We ran DFT (PBEsol) on stishovite (SiO2) (P42/mnm) and found that its average linear CTE at 300 K is 4.315 10⁻⁶/K, its mean Gruneisen parameter ⟨γ⟩ (300 K) is 1.242, its molar heat capacity at constant pressure and 300 K is 42.51 J/(mol K) and its entropy (298.15 K) is 24.954 J/(mol K). As measured, it has a linear thermal expansion coefficient of 7.8 10⁻⁶/K (stishovite, along a, 300 K), a Grüneisen parameter of 1.35 (stishovite, 298 K), a heat capacity of 42.2 J/(mol K) (stishovite, 298 K, assessed from experimental data) and a standard entropy of 24 J/(mol K) (polycrystal, 298.15 K, thermal relaxation calorimetry). We ran PET-OMAD-S (machine-learned potential) on L12 AlCu3 and found that its average linear CTE at 300 K is 21.87 10⁻⁶/K, its mean Gruneisen parameter ⟨γ⟩ (300 K) is 2.771, its molar heat capacity at constant pressure and 300 K is 98.16 J/(mol K) and its entropy (298.15 K) is 124.68 J/(mol K). As measured, AlCu3 (phase not stated) has a heat capacity of 96.4 J/(mol K) (298 K). When ordered AlSb0.75P0.25 (P-43m, no. 215) is calculated with DFT (PBEsol), the average linear CTE at 300 K is 3.899 10⁻⁶/K, the mean Gruneisen parameter ⟨γ⟩ (300 K) is 0.508, the molar heat capacity at constant pressure and 300 K is 44.80 J/(mol K) and the entropy (298.15 K) is 60.64 J/(mol K). We ran PET-OMAD-S (machine-learned potential) on CsCl-type BeRh and found that its average linear CTE at 300 K is 9.932 10⁻⁶/K, its mean Gruneisen parameter ⟨γ⟩ (300 K) is 1.893, its molar heat capacity at constant pressure and 300 K is 41.80 J/(mol K) and its entropy (298.15 K) is 44.12 J/(mol K). We ran DFT (PBEsol) on CaGaGeH (P3m1, no. 156) and found that its average linear CTE at 300 K is 15.80 10⁻⁶/K, its mean Gruneisen parameter ⟨γ⟩ (300 K) is 1.287, its molar heat capacity at constant pressure and 300 K is 79.08 J/(mol K) and its entropy (298.15 K) is 107.76 J/(mol K). We ran PET-OMAD-S (machine-learned potential) on zircon-type yttrium arsenate (YAsO4) (I4_1/amd, no. 141) and found that its average linear CTE at 300 K is 3.955 10⁻⁶/K, its mean Gruneisen parameter ⟨γ⟩ (300 K) is 0.656, its molar heat capacity at constant pressure and 300 K is 112.08 J/(mol K) and its entropy (298.15 K) is 115.62 J/(mol K). In experiments on it, the heat capacity is 120.75 J/(mol K) (single crystal, 298.15 K). We ran DFT (PBEsol) on rocksalt zirconium carbide (ZrC) (Fm-3m, no. 225) and found that its average linear CTE at 300 K is 5.448 10⁻⁶/K, its mean Gruneisen parameter ⟨γ⟩ (300 K) is 1.581, its molar heat capacity at constant pressure and 300 K is 37.88 J/(mol K) and its entropy (298.15 K) is 32.64 J/(mol K). In experiments on it, the linear thermal expansion coefficient is 6.74 10⁻⁶/K (NaCl type, ceramic, 293 to 1273 K), the heat capacity is 37.8 J/(mol K) (B1) and the standard entropy is 33.3 J/(mol K) (cubic, 298 K). We ran DFT (PBEsol) on vanadium (V) (Im-3m, no. 229) (at 12 GPa) and found that its average linear CTE at 300 K is 6.206 10⁻⁶/K, its mean Gruneisen parameter ⟨γ⟩ (300 K) is 1.388, its molar heat capacity at constant pressure and 300 K is 24.10 J/(mol K) and its entropy (298.15 K) is 28.02 J/(mol K). Experimentally, V (Im-3m) at ambient pressure has a Grüneisen parameter of 1.29. Experimentally, V (bcc, Im-3m) at ambient pressure has a linear thermal expansion coefficient of 8.3 10⁻⁶/K (273 to 373 K), a heat capacity of 24.5 J/(mol K) (273 to 373 K) and a standard entropy of 7.05 cal/(mol K) (298 K). When ordered Zn0.75Hg0.25Te (P-43m, no. 215) is calculated with PET-OMAD-S (machine-learned potential), the average linear CTE at 300 K is 7.787 10⁻⁶/K, the mean Gruneisen parameter ⟨γ⟩ (300 K) is 0.811, the molar heat capacity at constant pressure and 300 K is 48.62 J/(mol K) and the entropy (298.15 K) is 88.70 J/(mol K). We ran PET-OMAD-S (machine-learned potential) on Na3Y2LuS6 (sodium yttrium lutetium sulfide) (C2/m, no. 12) and found that its average linear CTE at 300 K is 17.21 10⁻⁶/K, its mean Gruneisen parameter ⟨γ⟩ (300 K) is 1.301, its molar heat capacity at constant pressure and 300 K is 286.1 J/(mol K) and its entropy (298.15 K) is 387.2 J/(mol K). We ran PET-OMAD-S (machine-learned potential) on CsCl-type CuY and found that its average linear CTE at 300 K is 14.14 10⁻⁶/K, its mean Gruneisen parameter ⟨γ⟩ (300 K) is 1.526, its molar heat capacity at constant pressure and 300 K is 49.58 J/(mol K) and its entropy (298.15 K) is 85.10 J/(mol K). When AlInSb2 (P-4m2) is calculated with PET-OMAD-S (machine-learned potential), the average linear CTE at 300 K is 1.414 10⁻⁶/K, the mean Gruneisen parameter ⟨γ⟩ (300 K) is 0.159, the molar heat capacity at constant pressure and 300 K is 94.16 J/(mol K) and the entropy (298.15 K) is 154.68 J/(mol K). When Cr (Im-3m) is calculated with PET-OMAD-S (machine-learned potential), the average linear CTE at 300 K is 8.594 10⁻⁶/K, the mean Gruneisen parameter ⟨γ⟩ (300 K) is 1.921, the molar heat capacity at constant pressure and 300 K is 22.48 J/(mol K) and the entropy (298.15 K) is 22.96 J/(mol K). As measured, it has a linear thermal expansion coefficient of 6.2 10⁻⁶/K (273 to 373 K), a Grüneisen parameter of 1.19, a heat capacity of 23.3 J/(mol K) (bcc, 298 K) and a standard entropy of 23.8 J/(mol K) (bcc, 298 K). When Ba (Im-3m) is calculated with PET-OMAD-S (machine-learned potential), the average linear CTE at 300 K is 41.75 10⁻⁶/K, the mean Gruneisen parameter ⟨γ⟩ (300 K) is 1.215, the molar heat capacity at constant pressure and 300 K is 25.94 J/(mol K) and the entropy (298.15 K) is 63.06 J/(mol K). Measurements on it find a linear thermal expansion coefficient of 18.4 10⁻⁶/K, a Grüneisen parameter of 0.9 (bcc), a heat capacity of 28.07 J/(mol K) (bcc, 298 K) and a standard entropy of 63 J/(mol K) (298 K). We ran DFT (PBEsol) on cubic perovskite rubidium magnesium fluoride (RbMgF3) (Pm-3m, no. 221) and found that its average linear CTE at 300 K is 19.15 10⁻⁶/K, its mean Gruneisen parameter ⟨γ⟩ (300 K) is 1.550, its molar heat capacity at constant pressure and 300 K is 112.40 J/(mol K) and its entropy (298.15 K) is 126.70 J/(mol K). When Y2HfB6 (R-3m) is calculated with PET-OMAD-S (machine-learned potential), the average linear CTE at 300 K is 6.986 10⁻⁶/K, the mean Gruneisen parameter ⟨γ⟩ (300 K) is 1.451, the molar heat capacity at constant pressure and 300 K is 157.32 J/(mol K) and the entropy (298.15 K) is 133.11 J/(mol K). We ran DFT (PBEsol) on tungsten (W) and found that its average linear CTE at 300 K is 4.409 10⁻⁶/K, its mean Gruneisen parameter ⟨γ⟩ (300 K) is 1.700, its molar heat capacity at constant pressure and 300 K is 24.18 J/(mol K) and its entropy (298.15 K) is 33.01 J/(mol K). In the lab, it shows a linear thermal expansion coefficient of 4.3 10⁻⁶/K (cubic, 298 K), a Grüneisen parameter of 1.62 (bcc), a heat capacity of 25.4 J/(mol K) (bcc, 293 K) and a standard entropy of 32.6 J/(mol K) (298.15 K, evaluated compilation). When aluminum diboride (AlB2) (P6/mmm, no. 191) is calculated with DFT (PBEsol), the average linear CTE at 300 K is 9.193 10⁻⁶/K, the mean Gruneisen parameter ⟨γ⟩ (300 K) is 1.625, the molar heat capacity at constant pressure and 300 K is 48.66 J/(mol K) and the entropy (298.15 K) is 35.73 J/(mol K). In the lab, it shows a heat capacity of 43.64 J/(mol K) (AlB2 type) and a standard entropy of 34.73 J/(mol K) (298.15 K). We ran PET-OMAD-S (machine-learned potential) on CHf4N3 (Pm-3m, no. 221) and found that its average linear CTE at 300 K is 6.150 10⁻⁶/K, its mean Gruneisen parameter ⟨γ⟩ (300 K) is 1.729, its molar heat capacity at constant pressure and 300 K is 156.24 J/(mol K) and its entropy (298.15 K) is 170.48 J/(mol K). When zinc telluride (ZnTe) is calculated with DFT (PBEsol), the average linear CTE at 300 K is 8.202 10⁻⁶/K, the mean Gruneisen parameter ⟨γ⟩ (300 K) is 0.873, the molar heat capacity at constant pressure and 300 K is 48.38 J/(mol K) and the entropy (298.15 K) is 81.78 J/(mol K). Measurements on ZnTe (F-43m) find a linear thermal expansion coefficient of 8.36 10⁻⁶/K (zinc blende), a Grüneisen parameter of 0.07 (zincblende, low-temperature limit, from thermal expansion), a heat capacity of 51 J/(mol K) (cubic, 300 K) and a standard entropy of 79.496 J/(mol K). We ran DFT (PBE) on magnesium oxide (MgO) and found that its average linear CTE at 300 K is 11.61 10⁻⁶/K, its mean Gruneisen parameter ⟨γ⟩ (300 K) is 1.597, its molar heat capacity at constant pressure and 300 K is 38.50 J/(mol K) and its entropy (298.15 K) is 28.88 J/(mol K). Experiment gives it a linear thermal expansion coefficient of 14 10⁻⁶/K (ceramic, average), a Grüneisen parameter of 1.54 (NaCl structure, from thermal data), a heat capacity of 37.15 J/(mol K) (single crystal, 298 K, macrocrystal) and a standard entropy of 6.44 cal/(mol K) (periclase, 298 K). We ran DFT (PBEsol) on zinc-blende InP (F-43m) and found that its average linear CTE at 300 K is 4.507 10⁻⁶/K, its mean Gruneisen parameter ⟨γ⟩ (300 K) is 0.610, its molar heat capacity at constant pressure and 300 K is 45.32 J/(mol K) and its entropy (298.15 K) is 64.54 J/(mol K). As measured, it has a linear thermal expansion coefficient of 4.5 10⁻⁶/K (zincblende, 298 K), a Grüneisen parameter of 0.6 (high-temperature value, thermal expansion), a heat capacity of 45.4 J/(mol K) (298.15 K, evaluated compilation) and a standard entropy of 59.8 J/(mol K) (298.15 K, evaluated compilation). When CsCl-type ruthenium aluminide (RuAl) is calculated with DFT (PBEsol), the average linear CTE at 300 K is 7.916 10⁻⁶/K, the mean Gruneisen parameter ⟨γ⟩ (300 K) is 1.836, the molar heat capacity at constant pressure and 300 K is 45.90 J/(mol K) and the entropy (298.15 K) is 50.60 J/(mol K). We ran PET-OMAD-S (machine-learned potential) on Na2LiY3S6 (C2/m) and found that its average linear CTE at 300 K is 14.57 10⁻⁶/K, its mean Gruneisen parameter ⟨γ⟩ (300 K) is 1.105, its molar heat capacity at constant pressure and 300 K is 282.6 J/(mol K) and its entropy (298.15 K) is 369.1 J/(mol K). We ran DFT (PBEsol) on rocksalt sodium iodide (NaI) and found that its average linear CTE at 300 K is 42.58 10⁻⁶/K, its mean Gruneisen parameter ⟨γ⟩ (300 K) is 1.769, its molar heat capacity at constant pressure and 300 K is 52.28 J/(mol K) and its entropy (298.15 K) is 97.84 J/(mol K). As measured, it has a linear thermal expansion coefficient of 45 10⁻⁶/K (295 K, compiled room-temperature measurements), a Grüneisen parameter of 1.59 (298.15 K, thermodynamic), a heat capacity of 52.09 J/(mol K) (298 K) and a standard entropy of 98.5 J/(mol K) (298.15 K, evaluated compilation). When intermetallic PdRh3 (Pm-3m, no. 221) is calculated with PET-OMAD-S (machine-learned potential), the average linear CTE at 300 K is 8.512 10⁻⁶/K, the mean Gruneisen parameter ⟨γ⟩ (300 K) is 2.396, the molar heat capacity at constant pressure and 300 K is 96.04 J/(mol K) and the entropy (298.15 K) is 126.84 J/(mol K). We ran DFT (PBEsol) on rocksalt zirconium nitride (ZrN) (Fm-3m, no. 225) (at 10 GPa) and found that its average linear CTE at 300 K is 5.043 10⁻⁶/K, its mean Gruneisen parameter ⟨γ⟩ (300 K) is 1.681, its molar heat capacity at constant pressure and 300 K is 38.94 J/(mol K) and its entropy (298.15 K) is 35.62 J/(mol K). Experimentally, ZrN (Fm-3m) at ambient pressure has a linear thermal expansion coefficient of 7.2 10⁻⁶/K (mean) and a standard entropy of 9.23 cal/(mol K) (298 K). Experimentally, ZrN (NaCl type, Fm-3m) at ambient pressure has a heat capacity of 40.38 J/(mol K) (298.16 K). We ran DFT (PBEsol) on intermetallic NbV (Pm-3m, no. 221) and found that its average linear CTE at 300 K is 7.908 10⁻⁶/K, its mean Gruneisen parameter ⟨γ⟩ (300 K) is 1.647, its molar heat capacity at constant pressure and 300 K is 50.02 J/(mol K) and its entropy (298.15 K) is 67.04 J/(mol K). When antifluorite sodium sulfide (Na2S) is calculated with PET-OMAD-S (machine-learned potential), the average linear CTE at 300 K is 32.09 10⁻⁶/K, the mean Gruneisen parameter ⟨γ⟩ (300 K) is 1.606, the molar heat capacity at constant pressure and 300 K is 73.98 J/(mol K) and the entropy (298.15 K) is 97.56 J/(mol K). When it is measured, the heat capacity is 82.8 J/(mol K) (298 K) and the standard entropy is 96 J/(mol K). When ordered Hf0.5Zr0.5N (P4/mmm, no. 123) is calculated with PET-OMAD-S (machine-learned potential), the average linear CTE at 300 K is 6.296 10⁻⁶/K, the mean Gruneisen parameter ⟨γ⟩ (300 K) is 1.715, the molar heat capacity at constant pressure and 300 K is 39.52 J/(mol K) and the entropy (298.15 K) is 41.44 J/(mol K). We ran DFT (PBEsol) on Hf2MgB6 (hafnium magnesium boride) (R-3m, no. 166) and found that its average linear CTE at 300 K is 5.455 10⁻⁶/K, its mean Gruneisen parameter ⟨γ⟩ (300 K) is 1.316, its molar heat capacity at constant pressure and 300 K is 147.60 J/(mol K) and its entropy (298.15 K) is 121.14 J/(mol K). When rocksalt barium oxide (BaO) (at 1.5 GPa) is calculated with DFT-LDA, the average linear CTE at 300 K is 10.50 10⁻⁶/K, the mean Gruneisen parameter ⟨γ⟩ (300 K) is 1.517, the molar heat capacity at constant pressure and 300 K is 47.32 J/(mol K) and the entropy (298.15 K) is 69.32 J/(mol K). In experiments on BaO (Fm-3m) at ambient pressure, the Grüneisen parameter is 1.56, the heat capacity is 11.34 cal/(mol K) (298 K) and the standard entropy is 70.2 J/(mol K) (298 K). In experiments on BaO (NaCl type, Fm-3m), the linear thermal expansion coefficient is 12.8 10⁻⁶/K (mean coefficient on heating, labelled alpha-1000).